{"compound": "Hf4MoPd3", "space_group": "No. 123", "method": "DFT-r2SCAN", "cell volume per atom [A^3/atom]": 18.1}
{"compound": "LaPt2CuGa", "space_group": "No. 119", "method": "DFT-r2SCAN", "cell volume per atom [A^3/atom]": 19.2}
{"compound": "La5Au", "space_group": "No. 8", "method": "DFT-r2SCAN", "cell volume per atom [A^3/atom]": 34.7}
{"compound": "SrAg2Se2", "space_group": "No. 139", "method": "MS2", "cell volume per atom [A^3/atom]": 23.0}
{"compound": "SrMgCu10", "space_group": "No. 47", "method": "DFT-r2SCAN", "cell volume per atom [A^3/atom]": 14.6}
{"compound": "Mn7Sb2S10", "space_group": "No. 12", "method": "r²SCAN+rVV10", "cell volume per atom [A^3/atom]": 19.4}
{"compound": "Sr2CaSbN", "space_group": "No. 123", "method": "r²SCAN+rVV10", "cell volume per atom [A^3/atom]": 25.9}
{"compound": "HZO (HfZrO4)", "space_group": "No. 115", "system": "(001) plane strained biaxially by +1.2%", "method": "DFT-PBEsol", "cell volume per atom [A^3/atom]": 11.2}
{"compound": "CuScAs2O7", "space_group": "No. 5", "method": "DFT-r2SCAN", "cell volume per atom [A^3/atom]": 12.6}
{"compound": "Cu5Zn3", "space_group": "No. 123", "method": "DFT-r2SCAN", "cell volume per atom [A^3/atom]": 12.2}
{"compound": "V2OF5", "space_group": "No. 1", "method": "r²SCAN+U", "cell volume per atom [A^3/atom]": 12.6}
{"compound": "YSc2Rh3", "space_group": "No. 123", "method": "DFT (LDA)", "cell volume per atom [A^3/atom]": 16.8}
{"compound": "C17H15ClO", "space_group": "No. 2", "method": "r²SCAN+rVV10", "cell volume per atom [A^3/atom]": 9.4}
{"compound": "SrPd5As2", "space_group": "No. 71", "method": "DFT-r2SCAN", "cell volume per atom [A^3/atom]": 18.1}
{"compound": "Bi2FeTe5", "space_group": "No. 12", "method": "r²SCAN+rVV10", "cell volume per atom [A^3/atom]": 31.3}
{"compound": "Li2Pd3P", "space_group": "No. 166", "method": "DFT-r2SCAN", "cell volume per atom [A^3/atom]": 15.2}
{"compound": "MgZrN2", "space_group": "No. 141", "method": "r²SCAN+rVV10", "cell volume per atom [A^3/atom]": 11.4}
{"compound": "Ti3NbC2N2", "space_group": "No. 160", "system": "uniaxial [11-20] strain of -3%", "method": "DFT-PBEsol", "cell volume per atom [A^3/atom]": 9.8}
{"compound": "CsReBr6", "space_group": "No. 15", "method": "r²SCAN+rVV10", "cell volume per atom [A^3/atom]": 31.0}
{"compound": "Hg3S2Se", "space_group": "No. 9", "method": "DFT-r2SCAN", "cell volume per atom [A^3/atom]": 27.3}
{"compound": "MgYNi2Ga2", "space_group": "P-3m1", "method": "vdW-DF3-opt2", "cell volume per atom [A^3/atom]": 16.4}
{"compound": "Co2Pt", "space_group": "No. 63", "system": "uniaxial [100] strain of -2.4%", "method": "DFT-PBEsol", "cell volume per atom [A^3/atom]": 12.0}
{"compound": "Ba2PdUO6", "space_group": "C2/m", "method": "DFT-r2SCAN", "cell volume per atom [A^3/atom]": 16.2}
{"compound": "HgZn4STe4", "space_group": "No. 160", "system": "uniaxial [1-100] strain of +0.5%", "method": "DFT-HSE06", "cell volume per atom [A^3/atom]": 28.4}
{"compound": "cryolite-type sodium hexafluorochromate(III)", "expt.": "volume = 12.39 Å³/atom (diffraction)", "method": "r²SCAN+U", "cell volume per atom [A^3/atom]": 12.1}
{"compound": "phosphorus trioxide (P2O3)", "space_group": "No. 36", "expt.": "P2O3 (P21/m): volume = 16.60 Å³/atom (diffraction)", "method": "PBEsol+D3(BJ)", "cell volume per atom [A^3/atom]": 14.1}
{"compound": "Hg2Zn5O7", "space_group": "No. 119", "method": "HSE12s+SOC", "cell volume per atom [A^3/atom]": 13.1}
{"compound": "CsMg(BF4)3", "space_group": "R-3", "method": "DFT-r2SCAN", "cell volume per atom [A^3/atom]": 16.2}
{"compound": "Ti3WAl2", "space_group": "No. 123", "method": "DFT-r2SCAN", "cell volume per atom [A^3/atom]": 16.1}
{"compound": "Ba2ZrTiO6", "space_group": "No. 225", "method": "LAK", "cell volume per atom [A^3/atom]": 14.1}
{"compound": "SrPdPtIn", "space_group": "No. 160", "method": "DFT-r2SCAN", "cell volume per atom [A^3/atom]": 23.9}
{"compound": "In2GaTe2Se", "space_group": "P-3m1", "system": "-1.5% biaxial strain in the (11-20) plane", "method": "r²SCAN+SOC", "cell volume per atom [A^3/atom]": 26.5}